{"compound": "YZnNiSn2", "space_group": "I-4m2", "method": "DFT (r2SCAN)", "mass density [g/cm3]": 7.286, "mean NN distance [Å]": 2.720, "unit-cell parameter a [Å]": 4.251, "lattice parameter c [Å]": 11.36, "average distance from the Sn site to its 5 nearest neighbors [Å]": 2.614}
{"compound": "V2FeIr9", "space_group": "No. 123", "method": "DFT (r2SCAN)", "heat of formation [eV per atom]": -0.4}
{"compound": "YVO4", "space_group": "No. 141", "method": "DFT (r2SCAN)", "atomic volume [Å³ per atom]": 13, "experiment": "volume 13.28 Å³/atom (diffraction)"}
{"compound": "MgO", "space_group": "No. 225", "system": "(Li_Mg–N_O) defect complex", "method": "hybrid DFT (HSE06)", "complex binding energy ((Li_Mg-N_O)••• from Li_Mg× + N_O•••, positive if bound) [eV]": 3.58, "complex binding energy ((Li_Mg-N_O)× from Li_Mg′ + N_O•, positive if bound) [eV]": 0.79, "complex binding energy ((Li_Mg-N_O)′ from Li_Mg′ + N_O×, positive if bound) [eV]": 0.15, "complex binding energy ((Li_Mg-N_O)′′ from Li_Mg′ + N_O′, positive if bound) [eV]": -0.78}
{"compound": "Mg3Zr2Pt2", "space_group": "No. 166", "method": "DFT (r2SCAN)", "400–700 nm absorption cross section per volume of a sphere in water in the small-particle limit [μm²/μm³]": 17, "700–1350 nm absorption cross section per volume of a sphere in water in the small-particle limit [μm²/μm³]": 6.5}
{"compound": "V8Au", "space_group": "No. 139", "system": "(001) biaxial strain, ε = +2%", "method": "hybrid DFT (HSE06)", "density of electronic states g(E) within roughly 0.2 eV on either side of the Fermi level [states/eV per atom]": 0.695, "E_strain [meV/atom]": 9.251, "direction-averaged in-plane stress σip (positive for tension) [GPa]": 5.551}
{"compound": "C8H20O4P2Se5", "space_group": "No. 2", "method": "r2SCAN+rVV10", "computed lowest direct bandgap [eV]": 2.21}
{"compound": "Rb4Ni11O24", "space_group": "No. 2", "method": "r2SCAN+U", "net magnetic moment μ [μ_B/atom]": 0.0}
{"compound": "Mo2RhPd", "space_group": "No. 123", "method": "DFT (r2SCAN)", "Mo 4d PDOS at EF (states/eV/Mo atom)": 0.91, "Rh 4d PDOS at EF (states/eV/Rh atom)": 0.52, "Pd 4d PDOS at EF (states/eV/Pd atom)": 0.32}
{"compound": "BaAg2AsSe4", "space_group": "No. 23", "method": "r2SCAN+rVV10", "EFG Vzz (Ag) [×10²¹ V/m²]": -12.4, "electric field gradient asymmetry η at the silver nucleus": 0.45, "EFG Vzz (Ba) [×10²¹ V/m²]": -3.68, "electric field gradient asymmetry η at the barium nucleus": 0.46, "magnitude of e²qQ/h at the Ba site [MHz]": 21.0, "highest-frequency Ba NQR line [MHz]": 10.9}
{"compound": "YTiB4", "space_group": "Pmma", "system": "2 + 2 superlattice", "method": "DFT-PBEsol", "Debye temperature from elastic wave velocities [K]": 927.1}
{"compound": "DyPSe3S", "space_group": "No. 2", "system": "Dy_i", "method": "r2SCAN+rVV10 with HSE06 band edges", "remark": "further charges may be stable", "ZPL position for electron capture by a center of charge +3 [eV]": 1.47, "lattice reorganization energy λ (e⁻ capture, initial q = +3) [eV]": 0.29, "mean energy of the phonons coupled to electron capture by a center of charge +3 [meV]": 18, "Huang–Rhys factor (lower bound) for electron capture in the +3 charge state": 16.6, "classical barrier height Eb for radiationless electron capture at defect charge +3 [eV]": 1.19, "vertical emission energy for radiative electron capture by the +3 state [eV]": 1.18}
{"compound": "Li2Cu2US4", "space_group": "C2/m", "method": "hybrid DFT (HSE06)", "computed lowest direct bandgap [eV]": 1.82}
{"compound": "CaLaAuCu", "space_group": "No. 216", "method": "SOGGA", "remark": "without LO-TO splitting", "ω_max(Γ) [1/cm]": 181}
{"compound": "Mn2AsTe", "space_group": "No. 187", "system": "double counting: fixed, bands: r2scan, kelvin: 600", "method": "r2SCAN+DMFT at 600 K with a fixed double counting", "magnetic-ion PDOS normalized to the total DOS at the poorer DMFT gap edge (0 when the gap is absent or determined by a wide band) [%]": 0.00, "mean long-time local moment on manganese in dynamical mean-field theory [Bohr magnetons]": 3.70}
{"compound": "La3YTe6", "space_group": "No. 58", "method": "r2SCAN+rVV10", "La 5d electron count per atom (filled states)": 1.9, "La 4f electron count per atom (filled states)": 0.2, "occupied La 4f band center relative to the valence band maximum [eV]": -1.61, "Y 4d electron count per atom (filled states)": 1.9, "Te 5s electron count per atom (filled states)": 1.7, "occupied Te 5s band center relative to the valence band maximum [eV]": -10.68}
{"compound": "Hf2ZrIrN", "space_group": "Cmcm", "method": "DFT (r2SCAN)", "net magnetic moment μ [μ_B/atom]": 0.0}
{"compound": "Ag3HfF7", "space_group": "No. 8", "method": "DFT (r2SCAN)", "computed bandgap energy [eV]": 2.0}
{"compound": "C13H8Br3CuN2O", "space_group": "No. 7", "method": "r2SCAN+rVV10", "computed lowest direct bandgap [eV]": 1.55}
{"compound": "Cd on c-BN(110)", "method": "r2SCAN with HSE06 band edges", "remark": "this method failed its lab check", "n-SBH [eV]": 1.57, "p-SBH [eV]": 4.21}
{"compound": "ScNi2Ga", "space_group": "No. 194", "method": "DFT (r2SCAN)", "DOS at the Fermi level [per eV per atom]": 0.71}
{"compound": "Ag8Se", "space_group": "No. 139", "method": "DFT (r2SCAN)", "net magnetic moment μ [μ_B/atom]": 0.0}
{"compound": "YAl3Se6", "space_group": "No. 163", "method": "an estimate of Ce³⁺'s light (r2SCAN+U ΔSCF and a learned potential's force constants)", "estimated Ce³⁺ Stokes shift [eV]": 0.11, "estimated FWHM of each of the two Ce³⁺ emission bands at 300 K [meV]": 130}
{"compound": "α-CoV2O6", "space_group": "No. 12", "method": "r2SCAN+U", "RMS atomic displacement (O, a axis, 298 K) [Å]": 0.096, "rms vibrational amplitude of O in the b direction at 298 K [Å]": 0.089, "rms vibrational amplitude of oxygen in the c direction at 298 K [Å]": 0.092}
{"compound": "film of ScPdSb(110) on LuVO4(100)", "method": "r2SCAN+rVV10 with HSE06 band edges", "valence-band edge of ScPdSb above that of LuVO4 [eV]": 4.00, "conduction-band edge of ScPdSb above that of LuVO4 [eV]": -0.0176}
{"compound": "SrB2S4", "space_group": "No. 14", "system": "S_i", "method": "r2SCAN with HSE06 band edges", "remark": "further charges may be stable", "zero-phonon energy for hole capture at a centre of charge -2 [eV]": 2.70, "reorganization energy for hole capture by the q = -2 defect [eV]": 1.16, "PL peak position for radiative hole capture by the -2 charge state [eV]": 1.54, "PL band width W(300 K) for hole capture by the -2 state [eV]": 0.59}
{"compound": "Hf3InB", "space_group": "No. 221", "method": "DFT (r2SCAN)", "heat of formation [eV per atom]": -0.4}
{"compound": "Pb2Sb2O7", "space_group": "Ima2", "method": "DFT (r2SCAN)", "remark": "signs depend on the cell's orientation", "r23^ion [pm/V]": 1.87, "r33^ion [pm/V]": 1.69, "r42^ion [pm/V]": 0.71, "r13^ion [pm/V]": 0.61, "r51^ion [pm/V]": 0.42}
{"compound": "PtSe2Br6", "space_group": "No. 2", "method": "rVV10", "lattice parameter c [Å]": 8.902, "mass density [g/cm3]": 4.976, "mean NN distance [Å]": 2.428}
{"compound": "CaMnRhSi2", "space_group": "No. 119", "method": "DFT (r2SCAN)", "EFG Vzz (Ca) [×10²¹ V/m²]": -1.30, "electric field gradient asymmetry η at the calcium nucleus": 0.00, "magnitude of e²qQ/h at the Ca site [MHz]": 1.28, "highest-frequency Ca NQR line [MHz]": 0.275, "EFG Vzz (Mn) [×10²¹ V/m²]": 1.18, "electric field gradient asymmetry η at the manganese nucleus": 0.00}
{"compound": "AgScP2S6", "space_group": "No. 163", "system": "Cl_S", "method": "r2SCAN+rVV10 with HSE06 band edges", "(0/+1) charge transition level above the VBM [eV]": 1.48, "(0/+1) charge transition level below the CBM [eV]": 1.48, "(−1/0) charge transition level above the VBM [eV]": 1.63, "(−1/0) charge transition level below the CBM [eV]": 1.33}
{"compound": "CdPdSn2O6", "space_group": "No. 65", "method": "DD-r2SCANH with spin-orbit coupling", "bandgap difference (lowest direct − fundamental, DD-r2SCANH) [eV]": 0.95}